compound & space group & case & method & remark & computed energy gap [eV] & measured \\
\hline
Cs2Sb & Pnma & r2SCAN+rVV10 optimized structure & CAM-B3LYP & - & 3.2 & - \\
Tl2U2HfSe6 & C2/m & - & hybrid DFT (HSE06) & - & 0.7 & - \\
Bi5SiS5 & C2/m & - & DFT (LDA) & - & 0.0 & - \\
WAg2Cu & I4/mmm & constrained to the WRh2Cu lattice & HSEsol & - & 0.0 & - \\
AgCd2InS4 & Cm & - & hybrid DFT (HSE06) & - & 1.2 & - \\
BaSrCaH4Br2 & P4/nmm & - & hybrid DFT (HSE06) & - & 2.5 & - \\
BaLiIn3 & I-4m2 & - & hybrid DFT (HSE06) & - & 0.0 & - \\
ReNBr2 & Imm2 & - & hybrid DFT (HSE06) & - & 1.9 & - \\
IrPSe & P2_13 & - & DFT-PBEsol & - & 1.3 & - \\
Rb3HoY2Te6 & C2/m & - & r2SCAN+rVV10 & 4f levels left out & 1.6 & - \\
FeTa3S6 & P6_322 & - & hybrid DFT (HSE06) & - & 0.0 & band gap = 0 eV (metallic, no gap) \\
Ru4CoNi5 & P2/m & - & HSEsol & - & 0.0 & - \\
LaPt2SnP & P4/nmm & - & hybrid DFT (HSE06) & - & 0.0 & - \\
(100) Ca2MgPt2 surface & Immm & 8.6 Å thick film & DFT-PBEsol & - & 0.0 & - \\
Cd13Br24 & P-3 & - & hybrid DFT (HSE06) & - & 0.9 & - \\
europous iodide (EuI2) & Pnma & - & hybrid DFT (HSE06) & - & 3.3 & - \\
ZnAl2SnP4 & I-42m & - & hybrid DFT (HSE06) & - & 2.0 & - \\
TaW5ReS22 & P1 & - & HSE06+D3 & - & 1.9 & - \\
Pb3CdSe4 & C2/m & (010) plane strained biaxially by -0.75% & HSE12 & doubtful: the k-points may have missed a band edge, or a crossing of bands & 1.4 & - \\
Ca2ZrPbO6 & P2_1/c & - & DFT (r2SCAN) & - & 2.8 & - \\
MoCuZn2 & P4/mmm & - & HISS & - & 0.0 & - \\
Ag2AsPO6 & C2/m & - & DFT-PBEsol & - & 1.0 & - \\
fergusonite yttrium orthoniobate & C2/c & (010) plane strained biaxially by -2.25% & TASK & - & 4.6 & unstrained YNbO4 (C2/c): optical gap = 4.3 eV (luminescence excitation spectrum) \\
CsYIn2Cl6 & R3 & - & hybrid DFT (HSE06) & - & 4.3 & - \\
PbTiI6 & P-3m1 & - & DD-r2SCANH with spin-orbit coupling & - & 3.1 & - \\
Tl3NpSn2Se6 & C2/m & - & hybrid DFT (HSE06) & - & 0.0 & - \\
titanium monoaluminide (TiAl) & P4/mmm & constrained to the MnAl lattice & hybrid DFT (HSE06) & - & 0.0 & unstrained TiAl (phase not stated): band gap = 0 eV (metallic, no gap) \\
SrU2S6 & P-31m & - & hybrid DFT (HSE06) & - & 2.4 & - \\
ZnHfN2 & R-3m & - & DFT-PBEsol & - & 1.5 & - \\
Al2TeSe & P-6m2 & - & G0W0 with spin-orbit coupling & - & 2.0 & - \\
Sc3CoAg2 & Cmmm & (001) in-plane biaxial strain of +2.4%, no out-of-plane cell relaxation & DFT-PBEsol & - & 0.0 & - \\
InGa3N4 & P-43m & +2% strain along [110], no Poisson relaxation & MN15-L & - & 1.1 & InGa3N4 (alloy, P63mc): band gap = 2.55 eV (film, 105 nm, 295 K, optical transmission) \\